DFT results

Task: estimate the r²SCAN+rVV10 result for MgCdTe2 (Amm2) (at 300 K).
Answer: grain-interior phonon thermal conductivity parallel to a at 100 nm grain size 2.6 W/m·K, b-axis lattice thermal conductivity of a single 100 nm grain 0.85 W/m·K and lattice thermal conductivity along the c axis within a single 100 nm grain 0.87 W/m·K

Task: estimate the r²SCAN+U result for Sr3ZnNiO6 (R-3c, rhombohedral).
Answer: bulk modulus B0 128 GPa

Task: estimate the DFT (r2SCAN) result for LaIrC2 (Amm2, orthorhombic).
Answer: average volume per atom 15.2 A^3/atom

Q: What does r²SCAN+rVV10 with HSE06 band edges give for the BaSrTi2O6(100) [perovskite (110)]/HgCdTe2(100) [zincblende (110)] heterojunction?
A: The valence band offset Ev(film) − Ev(substrate) is -2.58 eV and the conduction band offset Ec(film) − Ec(substrate) is 0.29 eV.

Q: What does DFT (r2SCAN) give for YMnIrSi2 (I-4m2) (remark: metallic, and in good metals electrons carry most of the heat)?
A: The Pugh's ratio B/G is 1.63, the speed of longitudinal sound waves is 5.83 km/s, the speed of sound (transverse waves) is 3.39 km/s, the average elastic wave velocity vm is 3.76 km/s, the Debye temperature θD is 441 K and the κL,min is 1.1 W/m·K.

Task: estimate the r²SCAN+SOC result for holes in CsSn2Br5 (I4/mcm, tetragonal).
Answer: Seebeck coefficient α for a doping density of 1e+18/cm³ at 600 K 769 μV K⁻¹, Seebeck coefficient α for a doping density of 1e+19/cm³ at 600 K 571 μV K⁻¹, Seebeck coefficient α for a doping density of 1e+20/cm³ at 600 K 372 μV K⁻¹ and Seebeck coefficient α for a doping density of 1e+21/cm³ at 600 K 174 μV K⁻¹

Task: estimate the hybrid DFT (HSE06) result for a random alloy of BaGe0.375Si0.625O3 (P212121, orthorhombic).
Answer: calculated E_gap 5.87 eV

Q: What does r²SCAN+SOC give for electrons in BaAu2Te2 (I41/amd, tetragonal)?
A: The Seebeck coefficient α for a doping density of 1e+18/cm³ at 300 K is -436 μV K⁻¹, the Seebeck coefficient α for a doping density of 1e+19/cm³ at 300 K is -242 μV K⁻¹ and the Seebeck coefficient α for a doping density of 1e+20/cm³ at 300 K is -84 μV K⁻¹.

Task: estimate the DFT (r2SCAN) result for YSc5Ag4 (P4/mmm).
Answer: absorptive part of the interband relative permittivity at 3 eV 8.2 and absorptive part of the interband relative permittivity at 5 eV 5.6

Q: What does DFT (r2SCAN) give for Ni5Ge (C2/m)?
A: The bulk modulus B0 is 211 GPa.

Task: estimate the r²SCAN with HSE06 band edges result for WSi2 on Si(111), with interfacial C (remark: this method failed its lab check).
Answer: φBn 0.74 eV and φBp 0.37 eV

Task: estimate the r²SCAN with HSE06 band edges result for the yttrium vacancy in YAlTeO6 (P-31c, trigonal).
Answer: ZPL position for electron capture by a center of charge -2 3.20 eV, reorganization energy for electron capture by the q = -2 defect 1.36 eV, avg. phonon energy (e⁻ capture at q = -2) 69 meV, Huang–Rhys factor S (lower bound, electron capture, q = -2) 19.6, classical barrier for nonradiative electron capture in the -2 charge state 0.63 eV and vertical emission energy for radiative electron capture by the -2 state 1.85 eV

Q: What does hybrid DFT (HSE06) give for Ho2YbSe4 (Pnma, orthorhombic) (remark: 4f levels left out)?
A: The calculated minimum direct band gap is 1.00 eV.

Q: What does hybrid DFT (HSE06) give for iridium trifluoride (C2/m, monoclinic)?
A: The calculated minimum direct band gap is 3.96 eV, the bandgap calculated with spin–orbit coupling (SOC) is 3.67 eV and the calculated lowest direct energy gap with spin–orbit effects is 3.84 eV.

Task: estimate the hybrid DFT (HSE06) result for CsVI3 (P63/mmc, hexagonal) (remark: not the ground state).
Answer: average volume per atom 41.5 A^3/atom
Measurements on it find a volume of 38.72 Å³/atom (diffraction).

Q: What does sX-LDA give for a (010) slab of TlGeI3 (Pnma, orthorhombic) (slab thickness = 6.5 Å)?
A: The calculated E_gap is 2.45 eV.

Q: What does r²SCAN+rVV10 give for amorphous 71.8SiO2·19.2Al2O3·9P2O5 (remark: a learned potential made the glass)?
A: The average Born dynamical charge of aluminum is 2.72 e, the average Born dynamical charge of oxygen is -1.61 e, the average Born dynamical charge of phosphorus is 3.49 e and the average Born dynamical charge of silicon is 3.20 e.

Q: What does DFT (r2SCAN) give for Ti5GaSb2 (I4/mcm, tetragonal)?
A: The elastic modulus c11 is 245 GPa, the elastic modulus c12 is 96.4 GPa, the elastic modulus c13 is 65.0 GPa, the elastic modulus c33 is 214 GPa, the elastic modulus c44 is 61.9 GPa and the elastic modulus c66 is 88.0 GPa.

Q: What does DFT-PBEsol give for zinc metagermanate (Amm2, orthorhombic) (ε_[010] = +2.4%, uniaxial)?
A: The elastic strain energy is 4.998 meV per atom and the uniaxial stress (tension positive) is 4.739 GPa.

Q: What does DFT (r2SCAN) give for Y3CoCu (C2/m)?
A: The occupation n_4d per Y atom is 2.1, the DOS-weighted average of E − EF over occupied Y 4d states is -1.52 eV, the occupation n_3d per Co atom is 7.9, the DOS-weighted average of E − EF over occupied Co 3d states is -1.85 eV, the occupation n_3d per Cu atom is 9.7 and the DOS-weighted average of E − EF over occupied Cu 3d states is -3.34 eV.

Q: What does PET-MAD-S 1.6+D3(BJ) (machine-learned potential) give for ordered GaTe0.125Se0.875 (P3m1, trigonal) (ε_[11-20] = -1.5%, uniaxial)?
A: The average volume per atom is 24.9 A^3/atom.

Q: What does DFT (r2SCAN) give for the (010) surface of TaNbCu2Al2 (Amm2)?
A: The surface energy γ is 2.48 J/m2.

Task: estimate the DFT (r2SCAN) result for Na4TlIn3O8 (R-3m, rhombohedral).
Answer: ΔEf -1.71 eV/atom

Task: estimate the r²SCAN+rVV10 result for PdTeSe4 (C2/m, monoclinic).
Answer: absorptive part of the interband relative permittivity at 0.5 eV 7.3, absorptive part of the interband relative permittivity at 0.75 eV 6.0, absorptive part of the interband relative permittivity at 1 eV 5.9, absorptive part of the interband relative permittivity at 1.25 eV 8.3, absorptive part of the interband relative permittivity at 1.5 eV 22 and absorptive part of the interband relative permittivity at 2 eV 26